{"formula": "scheelite-type WBaO4", "sg": "I41/a", "xc": "HSE06+D3", "electronic permittivity": 3.20}
{"formula": "Zn4P6ON12", "sg": "I-43m", "xc": "r2SCAN", "electronic permittivity": 4.15, "ionic permittivity": 4.43, "refractive index": 2.04, "birefringence": 0.000, "reflectance below the gap": 0.116, "electronic polarisability [Å³ per formula unit]": 31.6}
{"formula": "CdMgSi2P4", "sg": "I-4", "xc": "HSE06", "electronic permittivity": 8.22, "refractive index": 2.87, "birefringence": 0.015, "reflectance below the gap": 0.233, "electronic polarisability [Å³ per formula unit]": 28.4}
{"formula": "ZrSeS", "sg": "P3m1", "xc": "HSE06", "electronic permittivity": 8.53, "refractive index": 2.92, "birefringence": 0.890, "reflectance below the gap": 0.240, "electronic polarisability [Å³ per formula unit]": 12.4}
{"formula": "RbTbSe2", "sg": "R-3m", "xc": "HSE06", "electronic permittivity": 4.87, "refractive index": 2.21, "birefringence": 0.244, "reflectance below the gap": 0.142, "electronic polarisability [Å³ per formula unit]": 16.3}
{"formula": "TiTeO4", "sg": "Pna21", "xc": "r2SCANh", "electronic permittivity": 5.78, "lowest optical vibration at Γ [cm⁻¹]": -32, "highest vibration at Γ, with the longitudinal shift [cm⁻¹]": 893}
{"formula": "TlAlMo2O8", "sg": "P-3m1", "xc": "r2SCAN", "remark": "has imaginary modes", "electronic permittivity": 3.26, "ionic permittivity": 6.07, "refractive index": 1.80, "birefringence": 0.057, "reflectance below the gap": 0.082, "electronic polarisability [Å³ per formula unit]": 20.2}
{"formula": "SrCa3C4O12", "sg": "R32", "xc": "r2SCAN", "remark": "has imaginary modes", "electronic permittivity": 2.58, "refractive index": 1.61, "birefringence": 0.165, "reflectance below the gap": 0.054, "electronic polarisability [Å³ per formula unit]": 21.4, "highest polar longitudinal frequency [cm-1]": 1576}
{"formula": "Ga2FeSe4", "sg": "I-4", "xc": "r2SCAN and HSE06", "electronic permittivity": 6.64, "refractive index": 2.58, "reflectance below the gap": 0.194, "electronic polarisability [Å³ per formula unit]": 26.7}
{"formula": "AlZnON", "sg": "Pna21", "xc": "r2SCANh", "electronic permittivity": 4.00, "lowest optical vibration at Γ [cm⁻¹]": 116, "highest vibration at Γ, with the longitudinal shift [cm⁻¹]": 902}
{"formula": "S4I2O15", "sg": "P1", "xc": "r2SCAN and r2SCAN+rVV10", "electronic permittivity": 3.21, "ionic permittivity": 5.42, "refractive index": 1.79, "birefringence": 0.342, "reflectance below the gap": 0.080, "electronic polarisability [Å³ per formula unit]": 30.1}
{"formula": "SrLu2O4", "sg": "Pnma", "xc": "HSE06", "electronic permittivity": 3.72, "refractive index": 1.93, "birefringence": 0.046, "reflectance below the gap": 0.101, "electronic polarisability [Å³ per formula unit]": 11.1}
{"formula": "BaCaO2", "sg": "Pnma", "xc": "HSE06", "electronic permittivity": 3.58, "refractive index": 1.89, "birefringence": 0.033, "reflectance below the gap": 0.095, "electronic polarisability [Å³ per formula unit]": 7.77}
{"formula": "C12H18BaN8O10", "sg": "C2", "xc": "r2SCAN and r2SCAN+rVV10", "electronic permittivity": 2.63, "ionic permittivity": 2.13, "refractive index": 1.62, "birefringence": 0.126, "reflectance below the gap": 0.056, "electronic polarisability [Å³ per formula unit]": 38.2}
{"formula": "m-NbLaO4", "xc": "r2SCAN", "electronic permittivity": 4.41, "ionic permittivity": 19.3, "refractive index": 2.10, "birefringence": 0.093, "reflectance below the gap": 0.126, "electronic polarisability [Å³ per formula unit]": 10.7, "measured": "refractive index = 2.077 (fergusonite, single crystal, least principal value)"}
{"formula": "Cr4AlNiS8", "sg": "F-43m", "xc": "HSE06", "electronic permittivity": 8.55, "refractive index": 2.92, "birefringence": 0.000, "reflectance below the gap": 0.240, "electronic polarisability [Å³ per formula unit]": 41.3}
{"formula": "C8H24FeGe4N2S10", "sg": "I-4", "xc": "r2SCAN+rVV10 and HSE06", "electronic permittivity": 3.81, "refractive index": 1.95, "birefringence": 0.029, "reflectance below the gap": 0.104, "electronic polarisability [Å³ per formula unit]": 71.8, "highest polar longitudinal frequency [cm-1]": 3176}
{"formula": "CrGaMn2O6", "sg": "P1", "xc": "r2SCAN+U and HSE06", "electronic permittivity": 5.33, "ionic permittivity": 7.72, "refractive index": 2.31, "birefringence": 0.201, "reflectance below the gap": 0.157, "electronic polarisability [Å³ per formula unit]": 14.1}
{"formula": "Al2SiSe", "sg": "I-42d", "xc": "HSE06", "electronic permittivity": 8.71, "refractive index": 2.95, "birefringence": 0.046, "reflectance below the gap": 0.244, "electronic polarisability [Å³ per formula unit]": 16.1}
{"formula": "FeNi3BaO8", "sg": "C2/m", "xc": "r2SCAN+U and PBEsol+U", "electronic permittivity": 6.48, "ionic permittivity": 6.34, "refractive index": 2.55, "birefringence": 1.060, "reflectance below the gap": 0.190, "electronic polarisability [Å³ per formula unit]": 27.8}
{"formula": "β′-NiLiPO4", "xc": "HSE06", "electronic permittivity": 3.06, "refractive index": 1.75, "birefringence": 0.027, "reflectance below the gap": 0.074, "electronic polarisability [Å³ per formula unit]": 6.50, "measured": "NiLiPO4 (Pnma): refractive index = 1.698 (single crystal, at 632.8 nm, least principal value, Brewster angle)"}
{"formula": "Ba2NiP2O8", "sg": "P21/c", "xc": "HSE06", "electronic permittivity": 2.84, "refractive index": 1.68, "birefringence": 0.022, "reflectance below the gap": 0.065, "electronic polarisability [Å³ per formula unit]": 17.2}
{"formula": "SrMgZnF6", "sg": "P-31c", "xc": "r2SCAN", "electronic permittivity": 2.07, "ionic permittivity": 4.62, "refractive index": 1.44, "birefringence": 0.010, "reflectance below the gap": 0.032, "electronic polarisability [Å³ per formula unit]": 7.84}
{"formula": "PdTb2BaO5", "sg": "P4/mbm", "xc": "HSE06", "electronic permittivity": 4.69, "refractive index": 2.17, "birefringence": 0.102, "reflectance below the gap": 0.136, "electronic polarisability [Å³ per formula unit]": 16.5}